DFT results

[DFT (PBEsol)] MgCuZn2Se4 (space group I-42m, tetragonal), on the lattice of MgAgZn2Se4 (remark: without LO-TO splitting): highest zone-center phonon = 244 cm⁻¹
[DFT (PBEsol)] YNbN2 (space group P63/mmc, hexagonal), +4.5% biaxial strain in the (0001) plane, other dimensions held (remark: without LO-TO splitting): highest zone-center phonon = 610 cm⁻¹
[PET-OMat-S (machine-learned potential)] Fe3CoNi2 (space group Pmmm, orthorhombic) (remark: without LO-TO splitting): highest zone-center phonon = 286 cm⁻¹
[rev-vdW-DF2] Sr3Bi2Se6 (space group R-3m, rhombohedral) (remark: without LO-TO splitting): highest zone-center phonon = 198 cm⁻¹
[PET-OMat-S (machine-learned potential)] Pd6Si (space group P4/mmm) (remark: without LO-TO splitting): highest zone-center phonon = 348 cm⁻¹
[DFT (r2SCAN)] AgCd2GaTe4 (space group I-42m), +1% biaxial strain in the (001) plane (remark: without LO-TO splitting): highest zone-center phonon = 194 cm⁻¹
[DFT (PBEsol)] Co2TaN3 (space group C2/m, monoclinic) (remark: without LO-TO splitting): highest zone-center phonon = 626 cm⁻¹
[DFT (PBEsol)] HfMoSi4C6 (space group Pmm2, orthorhombic) (remark: without LO-TO splitting): highest zone-center phonon = 851 cm⁻¹
[DFT (r2SCAN)] Mn3Ni5 (space group Cmmm, orthorhombic) (remark: without LO-TO splitting): highest zone-center phonon = 291 cm⁻¹
[PET-MAD-S 1.6 (machine-learned potential)] YPt3P (space group P4mm) (remark: without LO-TO splitting): highest zone-center phonon = 431 cm⁻¹
[PET-OMAD-S (machine-learned potential)] Mg2La2Pd (space group I4/mmm, tetragonal) (remark: without LO-TO splitting): highest zone-center phonon = 209 cm⁻¹
[r2SCAN+rVV10] PdN2F2 (space group C2/m) (remark: without LO-TO splitting): highest zone-center phonon = 2403 cm⁻¹
[HISS] Ti2W (space group I4/mmm, tetragonal) (remark: without LO-TO splitting): highest zone-center phonon = 308 cm⁻¹
[PET-OMAD-S (machine-learned potential)] TiMoSiGe (space group Pmm2, orthorhombic) (remark: without LO-TO splitting): highest zone-center phonon = 422 cm⁻¹
[DFT (r2SCAN)] ScAlN2 (space group P4/mmm, tetragonal), at 4.5 GPa (remark: without LO-TO splitting): highest zone-center phonon = 672 cm⁻¹
[r2SCAN+D3(BJ)] Hf2TiTe6 (space group P-3m1, trigonal), -1% biaxial strain in the (0001) plane (remark: without LO-TO splitting): highest zone-center phonon = 260 cm⁻¹
[N12] AgTlS (space group P-6m2, hexagonal) (remark: without LO-TO splitting): highest zone-center phonon = 206 cm⁻¹
[DFT (r2SCAN)] V6N (space group P-31m, trigonal) (remark: without LO-TO splitting): highest zone-center phonon = 676 cm⁻¹
[PET-MAD-S 1.6 (machine-learned potential)] Cu2CdPbS4 (space group I-42m), on the lattice of Cu2CdGeS4 (remark: without LO-TO splitting): highest zone-center phonon = 357 cm⁻¹
[DFT (PBEsol)] SnSi7 (space group Amm2), +0.75% uniaxial strain along [001] (remark: without LO-TO splitting): highest zone-center phonon = 483 cm⁻¹
[DFT (r2SCAN)] CoIn3 (space group P42/mnm, tetragonal) (remark: without LO-TO splitting): highest zone-center phonon = 245 cm⁻¹
[GFN1-xTB (tight binding)] NbS2 (space group R-3m, rhombohedral), -1.5% biaxial strain in the (0001) plane, other dimensions held (remark: without LO-TO splitting): highest zone-center phonon = 368 cm⁻¹; vs measured: unstrained NbS2 (3-layer polytype, R3m): highest zone-centre phonon 450 cm⁻¹ (Raman spectroscopy)
[PET-MAD-S 1.6 (machine-learned potential)] Cd5Cu3 (space group I4mm, tetragonal) (remark: without LO-TO splitting): highest zone-center phonon = 185 cm⁻¹
[SevenNet-0 (machine-learned potential)] GdCr4C4 (space group I4/m, tetragonal) (remark: without LO-TO splitting): highest zone-center phonon = 654 cm⁻¹
[DFT (PBEsol)] NaGe2H3O5 (space group P1, triclinic) (remark: without LO-TO splitting): highest zone-center phonon = 3552 cm⁻¹
[DFT (r2SCAN)] Ba2CrN3 (space group P-1, triclinic) (remark: without LO-TO splitting): highest zone-center phonon = 855 cm⁻¹
[DFT (r2SCAN)] CaPd2Si2 (space group I4/mmm) (remark: without LO-TO splitting): highest zone-center phonon = 374 cm⁻¹
[r2SCAN+rVV10] CoMnS2 (space group P-4m2, tetragonal) (remark: has imaginary modes; without LO-TO splitting): highest zone-center phonon = 327 cm⁻¹
[optB88-vdW] Li2BaCaAs2 (space group P-3m1, trigonal) (remark: without LO-TO splitting): highest zone-center phonon = 411 cm⁻¹
[PET-MAD-S 1.6 (machine-learned potential)] YTi2N3 (space group I4/mmm, tetragonal), on the lattice of YZr2N3 (remark: without LO-TO splitting): highest zone-center phonon = 559 cm⁻¹
[PBEsol+U] CsRb3Ba4Fe2Nb6O24 (space group R3m, rhombohedral) (remark: without LO-TO splitting): highest zone-center phonon = 810 cm⁻¹
[DFT (r2SCAN)] BaCoPtP2 (space group I-4m2, tetragonal), on the lattice of BaCoNiP2 (remark: without LO-TO splitting): highest zone-center phonon = 393 cm⁻¹